{"formula": "La2CaTe3", "sg": "Immm, no. 71", "xc": "DFT-HSE06", "theoretical band gap [eV]": 0.0}
{"formula": "Sr4N2FBr", "sg": "R-3m, no. 166", "xc": "AM05", "theoretical band gap [eV]": 1.7}
{"formula": "SrSb2", "sg": "Pnma, no. 62", "xc": "DFT-HSE06", "theoretical band gap [eV]": 0.0}
{"formula": "Zr2TiGe6", "sg": "C222", "xc": "BLYP", "theoretical band gap [eV]": 0.0}
{"formula": "Zr3Pd2N", "sg": "Cmmm", "xc": "DFT-r2SCAN", "theoretical band gap [eV]": 0.0}
{"formula": "Ga3AlAs4", "sg": "Fmm2", "xc": "DFT-HSE06", "theoretical band gap [eV]": 1.6, "experimental value": "Ga0.75Al0.25As (alloy, F-43m): band gap = 1.81 eV (film, 300 K, direct, reflectivity)"}
{"formula": "ZrLi2I6", "sg": "R-3, no. 148", "xc": "RS-DDH", "theoretical band gap [eV]": 3.2}
{"formula": "BiAsO4", "sg": "Pmn2_1, no. 31", "xc": "DFT-HSE06", "theoretical band gap [eV]": 4.4}
{"formula": "Al4Cr", "sg": "I4/m, no. 87", "case": "antiferromagnetic order between adjacent (001) planes", "xc": "DFT-HSE06", "theoretical band gap [eV]": 0.0}
{"formula": "Al6GaBN8", "sg": "F-43m, no. 216", "case": "at p = 3 GPa", "xc": "DFT-HSE06", "theoretical band gap [eV]": 4.5}
{"formula": "CdSiP0.214As1.786", "sg": "I-42d, no. 122", "case": "statistically disordered mixed crystal", "xc": "DFT-HSE06", "theoretical band gap [eV]": 1.6}
{"formula": "Ga3Al3Rh4Ir2", "sg": "Pmmm, no. 47", "case": "m/n superlattice, m = 2, n = 2", "xc": "DFT-HSE06", "theoretical band gap [eV]": 0.0}
{"formula": "AlMg30CuO32", "sg": "P4/mmm, no. 123", "xc": "DFT-HSE06", "theoretical band gap [eV]": 3.5}
{"formula": "ZrSn2S6", "case": "2D slab", "xc": "DFT-r2SCAN", "theoretical band gap [eV]": 1.3}
{"formula": "Pb4SCl6", "sg": "Cm, no. 8", "xc": "an optimally tuned hybrid with spin-orbit coupling", "theoretical band gap [eV]": 3.1, "experimental value": "Pb4SCl6 (Pb4SeBr6 type, Imm2): optical gap = 2.5 eV (reflection spectra)"}
{"formula": "InLa2Zn3Al4", "sg": "P-4m2", "xc": "DFT (LDA)", "theoretical band gap [eV]": 0.0}
{"formula": "Ti2ZrSe6", "sg": "C2/m, no. 12", "case": "2D slab, thickness 1 layer", "xc": "HISS+SOC", "theoretical band gap [eV]": 0.6}
{"formula": "β-Gd2B4O9", "xc": "DFT-HSE06", "theoretical band gap [eV]": 7.2}
{"formula": "C11H16Cl2N2O2Zn", "sg": "P-1, no. 2", "xc": "DFT-HSE06", "theoretical band gap [eV]": 3.5}
{"formula": "Fe3V2Ge", "sg": "P6_3/mmc, no. 194", "xc": "DFT-r2SCAN", "theoretical band gap [eV]": 0.0}
{"formula": "Ni21Ca2B6", "sg": "Fm-3m, no. 225", "xc": "DFT-r2SCAN", "theoretical band gap [eV]": 0.0}
{"formula": "Ga3AlPSb3", "sg": "Cm", "case": "-1% biaxial strain in the (010) plane", "xc": "B1WC", "theoretical band gap [eV]": 0.7}
{"formula": "ScAgV2O7", "sg": "C2", "xc": "DFT-r2SCAN", "theoretical band gap [eV]": 2.0}
{"formula": "alpha-GeSe", "xc": "revPBE", "remark": "it relaxed far from the starting structure", "theoretical band gap [eV]": 1.5, "experimental value": "band gap = 1.08 eV (powder, optical reflectance)"}